* BaSiO3 (C2/c), (110) surface, ending in half a plane of Ba over O, O, Ba and Si: r2SCAN position of filled surface states above the valence band edge 0.83 eV, depth of empty surface states below the conduction band minimum 0.64 eV, isotropic part of the surface stress tensor (positive for tension) -0.2 N/m
* CsO (Cmce), +1.5% uniaxial strain along [010]: GAM frequency of the lowest Γ-point optical mode (negative values denote imaginary frequencies) 30.01 cm⁻¹, mean clamped-ion dielectric constant 3.224, n_avg (long-wavelength limit, mean over directions) 1.796
* In5Ga2Sb7 (F222): PBEsol DOS near E_F (about ±0.4 eV) 0.423 states/eV per atom
* 4H-zinc sulphide, zinc antisite on the sulfur site, 2a site at x = 0, y = 0, z = 0.19, growth conditions giving the lowest defect formation energy: r2SCAN with HSE06 band edges (remark: further charges may be stable) defect formation energy at the valence band maximum (q = +2) -0.51 eV, defect formation energy at the valence band maximum (q = +1) 1.24 eV, defect formation energy at the valence band maximum (q = 0) 3.23 eV, defect formation energy at the valence band maximum (q = -1) 6.01 eV, defect formation energy at the valence band maximum (q = -2) 9.48 eV, defect formation energy at the valence band maximum (q = -3) 13.15 eV
* Fm3̄m LaMg₃(111)/P2₁/c BaO₂H₂(101̄): r2SCAN+rVV10 (remark: this method failed a lab check: work of separation) work of separation 0.95 J/m²
* Cu₂GeSe₃ (copper germanium selenide) (Cmc2₁): HSE06 calculated E_g^dir 0.77 eV, calculated band gap in the presence of spin-orbit coupling 0.70 eV, calculated minimum vertical band gap in the presence of SOC 0.70 eV; vs experiment: Cu2GeSe3 (Imm2): band gap 0.8 eV (thermal gap); Cu2GeSe3 (tetragonal): band gap 0.79 eV (77 K, photoconductivity)
* Y₃Sc₇Ir₄ (C2/m): r2SCAN magnetization M 0.00 Bohr magnetons per atom
* Nd₄ZnS₃ (I4/mmm): r2SCAN calculated density 6.20 g/cm^3, decomposition energy ΔE_d (compound minus competing phases) -2 meV/atom, DOS at E_F 0.35 per eV per atom
* CaAgSeI (R3̄m): r2SCAN+rVV10 mean atoms-in-molecules (AIM) basin volume for Ag 20.9 Å^3, mean atoms-in-molecules (AIM) basin volume for Ca 14.0 Å^3, mean atoms-in-molecules (AIM) basin volume for Se 30.1 Å^3, mean atoms-in-molecules (AIM) basin volume for I 50.4 Å^3
* Na3PaPu3Te8 (R-3m): r2SCAN+rVV10 mean atomic volume 34.3 Å^3/atom
* NiNbO₄ (I4₁md): r2SCAN+U (remark: without LO-TO splitting) highest phonon wavenumber at q = 0 (without LO–TO splitting) 814 cm⁻¹
* layered LiCrO2 (R-3m): r2SCAN+U mean atomic volume 8.7 Å^3/atom; vs experiment: volume 8.76 Å³/atom (diffraction)
* Ba₂SrMg₂As₄ (C2/m): PET-OMAD-S (machine-learned potential) frequency of the lowest Γ-point optical mode (negative values denote imaginary frequencies) 73.38 cm⁻¹
* MgCuZn2 (I4/mmm): r2SCAN calculated density 6.321 g/cm^3, ⟨d_NN⟩ 2.702 angstrom, unit-cell parameter a 3.940 angstrom, lattice parameter c 7.398 angstrom, ⟨d_NN⟩ (Cu site, 12-fold coordination) 2.730 angstrom
* CrMn₃P₄ (Pm): PBEsol mean atomic volume 11.4 Å^3/atom
* K3CaIrO6 (R-3c): r2SCAN Curie point 89 K, T_MF 124 K, Θ_CW 124 K, bandwidth of the spin-wave dispersion 63 meV